Computed values

compound	symmetry	case	method	mean atomic volume [Å3/atom]	lab value
monoclinic lead hafnium oxide Pb$_{2}$HfO$_{6}$	No. 14	-	HSE06+D3	12.8	-
beta-brass (CuZn)	Pm-3m	-1% biaxial strain in the (111) plane	DFT-PBE	12.9	unstrained CuZn (Pm-3m): volume 12.77 Å³/atom (diffraction)
tetragonal Ge2 O6 Ti1 Zr1	No. 123	-	DFT (LDA)	12.3	-
orthorhombic Al1 Li1 O4 Si1	No. 74	-	DFT (r2SCAN)	8.6	Al1 Li1 O4 Si1 (Pna21): volume 11.54 Å³/atom (diffraction)